DFT results

| formula | symmetry | system | functional | remark | result | observed |
|---|---|---|---|---|---|---|
| Sr$_3$Zn$_2$Sn$_3$ intermetallic | #63 | - | r2SCAN | - | V$_{zz}$ at the Zn nucleus -1.50 ×10²¹ V/m²; EFG asymmetry parameter η at the Zn site 0.31; Zn NQCC (absolute value) 4.42 MHz; highest nuclear quadrupole resonance frequency of zinc 1.30 MHz | - |
| Mg$_5$Rh$_2$ intermetallic | #194 | - | PBEsol | - | theoretical density 4.33 g/cm3; energy relative to competing phases 0 meV/atom; electronic DOS g(E$_F$) 0.34 per eV per atom | - |
| SrLaCuTeS$_2$ | #63 | - | r2SCAN+rVV10 | elastically unstable | theoretical density 4.83 g/cm3 | - |
| HoBi | Fm-3m | - | r2SCAN+rVV10 | - | rms atomic displacement of holmium per Cartesian direction at 298 K 0.091 Å; rms atomic displacement of bismuth per Cartesian direction at 298 K 0.084 Å | - |
| LiNbPt$_6$ intermetallic | #123 | - | r2SCAN | - | maximum ρλ over the transport axes 14.3 ×10⁻¹⁶ Ω m² | - |
| Pd5Au2In | I4/mmm | - | PBEsol + SOC | - | ħω_max 26 meV | - |
| Y$_2$PdTe$_3$ (yttrium palladium telluride) | #62 | - | HSE06 | - | calculated minimum direct energy gap 0.64 eV; calculated E$_{gap}$ with SO coupling 0.58 eV; calculated smallest direct gap including spin–orbit coupling (SOC) 0.61 eV | - |
| zinc monoselenide | #225 | - | LDA | - | V/N 17.7 Å³ per atom | ZnSe (F-43m): volume = 22.55 Å³/atom (diffraction) |
| alpha-anhydrous magnesium sulfate | - | (112) surface plane, O termination above O and O, from the bulk band edges | r2SCAN | - | E$_{vac}$ − E$_{CBM}$ 1.99 eV | - |
| Mg$_2$BeO$_3$ (magnesium beryllium oxide) | #15 | - | HSE06 | - | V/N 9.8 Å³ per atom | - |
| CaZrV$_2$O$_8$ (calcium zirconium vanadium oxide) | #119 | (100) surface plane, 3.5 Å thick layer | SG4 | doubtful: it includes the strain energy of another functional's geometry | surface energy per unit area 0.56 J m⁻² | - |
| Mg6IrPd2 | P-3m1 | - | r2SCAN | - | width of the energy range where the principal components of Re ε differ in sign 0.00 eV; ⟨ε$_2$^inter⟩ (800–2500 nm) 45 | - |
| potassium thiobenzoate | #15 | mobile holes (h⁺) | r2SCAN + SOC | The holes are so heavy that they may hop rather than move in bands, which the calculation assumes | Seebeck coefficient (1e+18 cm⁻³ doping, 600 K) 788 μV/K; Seebeck coefficient (1e+19 cm⁻³ doping, 600 K) 590 μV/K; Seebeck coefficient (1e+20 cm⁻³ doping, 600 K) 391 μV/K; Seebeck coefficient (1e+21 cm⁻³ doping, 600 K) 187 μV/K | - |
| trimagnesium diantimonide | #164 | point defect V$_{Mg}$, Wyck. 1a, frac. coords. 0 0 0, most defect-favoring growth limit | r2SCAN+rVV10 with HSE06 band edges | - | midgap formation energy 0.44 eV | - |
| YSc$_3$(BO$_3$)$_4$ | #2 | calculated at 600 K | r2SCAN | - | median MFP of heat-carrying phonons 9.5 nm; median v$_g$ (heat carriers) 3.7 km/s; median lifetime of the phonons responsible for heat conduction 2.2 ps | - |
| InBiTa$_2$O$_8$ (indium bismuth tantalum oxide) | #2 | - | r2SCAN | - | total (electronic + ionic) dielectric constant 38.7 | - |
| Li2UTe3 | C2/m, monoclinic | - | r2SCAN+rVV10 | - | first-neighbor distance r(Li–Te) 2.98 Å; first-neighbor distance r(U–Te) 3.04 Å | - |
| MnAsSe | #14 | - | r2SCAN | - | occupation n_4p per Se atom 4.6; occupied Se 4p band centre relative to E$_F$ -4.01 eV | - |
| K$_2$Zn$_3$O$_4$ (potassium zinc oxide) | #15 | - | r2SCAN | - | stiffness coefficient c$_{11}$ 91.5 GPa; stiffness coefficient c$_{12}$ 30.8 GPa; stiffness coefficient c$_{13}$ 39.4 GPa; stiffness coefficient c$_{22}$ 98.8 GPa; stiffness coefficient c$_{23}$ 52.5 GPa; stiffness coefficient c$_{33}$ 119 GPa | - |
| MgZn$_2$F$_6$ (magnesium zinc fluoride) | #136 | calculated at 300 K | r2SCAN | - | median MFP of heat-carrying phonons 22 nm; median v$_g$ (heat carriers) 3.0 km/s; median lifetime of the phonons responsible for heat conduction 5.9 ps | - |
| MgRuIrO$_6$ (magnesium ruthenium iridium oxide) | #163 | - | r2SCAN | - | Ru 4d partial density of states at the Fermi level per eV per Ru atom 0.55; Ir 5d partial density of states at the Fermi level per eV per Ir atom 1.25; O 2p partial density of states at the Fermi level per eV per O atom 0.30 | - |
| 2H-silver aluminium oxide | - | - | MS-PBEl | - | effective mass of electrons 0.49 m_e | - |
| margarite-2M1 (CaAl$_4$Si$_2$O$_{10}$(OH)$_2$) | - | - | r2SCAN | - | stiffness coefficient c$_{11}$ 230 GPa; stiffness coefficient c$_{12}$ 86.5 GPa; stiffness coefficient c$_{13}$ 56.6 GPa; stiffness coefficient c$_{22}$ 224 GPa; stiffness coefficient c$_{23}$ 51.8 GPa; stiffness coefficient c$_{33}$ 176 GPa | - |
| Ge$_{14}$Si$_{15}$P$_3$ | #1 | - | r2SCAN | - | first-neighbor distance r(Si–P) 2.26 Å; Si–Si nearest-neighbor distance 2.34 Å; first-neighbor distance r(Ge–P) 2.37 Å; first-neighbor distance r(Ge–Si) 2.37 Å | - |